* Ga1 Pd1 Pu1 [P63/mmc, no. 194]: DFT (r2SCAN) distance to the convex hull 35 meV/atom, cohesive energy (E_coh) 4.09 eV atom⁻¹, total density of states (TDOS) at E_F 0.55 per eV per atom, Sommerfeld constant without mass enhancement 3.90 mJ/(mol K²), mass density 11.57 g/cc, spin-orbit-corrected formation energy per atom -0.695 eV atom⁻¹
* Ga2 N4 Sr5 [Cmce, no. 64]: DFT (r2SCAN) C_V,m at 50 K 73 J/(mol K), C_V,m at 100 K 147 J/(mol K), C_V,m at 200 K 217 J/(mol K), C_V,m at 298 K 244 J/(mol K), C_V,m at 600 K 266 J/(mol K), C_V,m at 1000 K 272 J/(mol K)
* Sr4IrGa [C2/c]: DFT (r2SCAN) distance to the convex hull 92 meV/atom, cohesive energy (E_coh) 3.11 eV atom⁻¹, total density of states (TDOS) at E_F 0.34 per eV per atom, Sommerfeld constant without mass enhancement 4.80 mJ/(mol K²), mass density 4.99 g/cc, spin-orbit-corrected formation energy per atom -0.237 eV atom⁻¹
* K1 S8 V5 [Cm, no. 8]: DFT (r2SCAN) vibrational entropy at 50 K 22 J/(mol K), vibrational entropy at 100 K 92 J/(mol K), vibrational entropy at 200 K 245 J/(mol K), vibrational entropy at 298 K 361 J/(mol K), vibrational entropy at 600 K 591 J/(mol K), vibrational entropy at 1000 K 766 J/(mol K)
* Co3 Cu1 O4 [P42/mmc, no. 131]: PET-OMat, harmonic, at constant volume, on a structure that the potential relaxed and DFT didn't constant-volume heat capacity C_V at 298 K (MLIP, harmonic approximation) 164.8 J/(mol K)
* Sn2 Y1 [Cmmm, no. 65]: DFT (r2SCAN) distance to the convex hull 25 meV/atom, cohesive energy (E_coh) 4.16 eV atom⁻¹, total density of states (TDOS) at E_F 0.37 per eV per atom, Sommerfeld constant without mass enhancement 2.58 mJ/(mol K²), mass density 6.85 g/cc, spin-orbit-corrected formation energy per atom -0.616 eV atom⁻¹; vs lab value: Sn2 Y1 (Cmcm): formation enthalpy -195 kJ/mol (at room temperature, by calorimetry)
* Fe1 Ge1 Ta1 [Pnma, no. 62]: DFT (r2SCAN) vibrational entropy at 50 K 8.1 J/(mol K), vibrational entropy at 100 K 29.1 J/(mol K), vibrational entropy at 200 K 66.9 J/(mol K), vibrational entropy at 298 K 93.6 J/(mol K), vibrational entropy at 600 K 144.0 J/(mol K), vibrational entropy at 1000 K 181.5 J/(mol K)
* vanadium tetraphosphide (VP4) [C2/c, no. 15], -0.8% biaxial strain in the (100) plane: PBEsol+DMFT electronic specific heat coefficient 8.310 mJ/(mol K²)
* C1 Mg1 Ti2 [P63/mmc, no. 194]: DFT (r2SCAN) distance to the convex hull 30 meV/atom, cohesive energy (E_coh) 5.21 eV atom⁻¹, total density of states (TDOS) at E_F 0.63 per eV per atom, Sommerfeld constant without mass enhancement 5.96 mJ/(mol K²), mass density 3.54 g/cc
* CaZrRuO6 [P-31c]: DFT (r2SCAN) distance to the convex hull 120 meV/atom, cohesive energy (E_coh) 5.80 eV atom⁻¹, total density of states (TDOS) at E_F 0.47 per eV per atom, Sommerfeld constant without mass enhancement 9.90 mJ/(mol K²), mass density 4.58 g/cc
* NbWMo2 [Immm]: PBEsol+DMFT electronic specific heat coefficient 4.436 mJ/(mol K²)
* A15 Ti3Hg [Pm-3n, no. 223]: r2SCAN+DMFT at 600 K with a fixed double counting share of the density of states projected onto magnetic ions at the poorer gap edge in dynamical mean-field theory (0 if there is no gap or a wide band sets it) 0.00 %, electronic heat capacity coefficient by DMFT 12.48 mJ/(mol K²)
* Zr-Hf-O-N glass (cation ratio Zr:Hf = 58:42, N/(N+O) = 0.3): r2SCAN+rVV10 (remark: a learned potential made the glass) S_vib(300 K) 2.35 k_B per atom, ZPVE 68.1 meV/atom
* Ga7 Mg1 [Fm-3m, no. 225]: DFT (r2SCAN) distance to the convex hull 111 meV/atom, cohesive energy (E_coh) 2.65 eV atom⁻¹, total density of states (TDOS) at E_F 0.37 per eV per atom, Sommerfeld constant without mass enhancement 6.88 mJ/(mol K²), mass density 5.95 g/cc
* Pt1 Rh9 W2 [P4/mmm, no. 123]: DFT (r2SCAN) distance to the convex hull 17 meV/atom, cohesive energy (E_coh) 6.08 eV atom⁻¹, total density of states (TDOS) at E_F 0.79 per eV per atom, Sommerfeld constant without mass enhancement 22.3 mJ/(mol K²), mass density 14.59 g/cc, spin-orbit-corrected formation energy per atom -0.197 eV atom⁻¹
* Hf4InSn [Cmmm]: DFT (r2SCAN) distance to the convex hull 79 meV/atom, cohesive energy (E_coh) 5.41 eV atom⁻¹, total density of states (TDOS) at E_F 0.74 per eV per atom, Sommerfeld constant without mass enhancement 10.44 mJ/(mol K²), mass density 11.91 g/cc, spin-orbit-corrected formation energy per atom -0.227 eV atom⁻¹
* Hf3TiC4 [Pm-3m]: DFT (r2SCAN) distance to the convex hull 47 meV/atom, cohesive energy (E_coh) 7.79 eV atom⁻¹, total density of states (TDOS) at E_F 0.12 per eV per atom, Sommerfeld constant without mass enhancement 2.24 mJ/(mol K²), mass density 10.95 g/cc, spin-orbit-corrected formation energy per atom -1.015 eV atom⁻¹
* C5 Ta1 Ti5 [C2/m, no. 12]: r2SCAN+DMFT at 600 K with a fixed double counting share of the density of states projected onto magnetic ions at the poorer gap edge in dynamical mean-field theory (0 if there is no gap or a wide band sets it) 0.00 %, electronic heat capacity coefficient by DMFT 9 mJ/(mol K²)
* D022 niobium trialuminide (NbAl3), -0.5% uniaxial strain along [100]: PBEsol+DMFT electronic specific heat coefficient 1.628 mJ/(mol K²)
* N4 V1 W3(100) [Imm2, no. 44], 4.2 Å film: PBEsol+DMFT electronic specific heat coefficient 9.304 mJ/(mol K²)
* Ta2Pd [Fmmm]: DFT (r2SCAN) distance to the convex hull 36 meV/atom, cohesive energy (E_coh) 6.90 eV atom⁻¹, total density of states (TDOS) at E_F 0.74 per eV per atom, Sommerfeld constant without mass enhancement 5.22 mJ/(mol K²), mass density 15.48 g/cc, spin-orbit-corrected formation energy per atom -0.231 eV atom⁻¹
* Na1 S2 Yb1 [R-3m, no. 166]: DFT (r2SCAN) distance to the convex hull 0.0 meV/atom, cohesive energy (E_coh) 4.16 eV atom⁻¹, total density of states (TDOS) at E_F 0.47 per eV per atom, Sommerfeld constant without mass enhancement 4.48 mJ/(mol K²), mass density 4.91 g/cc, spin-orbit-corrected formation energy per atom -1.929 eV atom⁻¹
* RhNi4 [I4/mmm], -1% biaxial strain in the (001) plane: PBEsol+DMFT electronic specific heat coefficient 56.15 mJ/(mol K²)
* Pd9 Sc2 Sn1 [P4/mmm, no. 123]: DFT (r2SCAN) distance to the convex hull 0.0 meV/atom, cohesive energy (E_coh) 4.76 eV atom⁻¹, total density of states (TDOS) at E_F 0.48 per eV per atom, Sommerfeld constant without mass enhancement 13.6 mJ/(mol K²), mass density 10.22 g/cc, spin-orbit-corrected formation energy per atom -0.741 eV atom⁻¹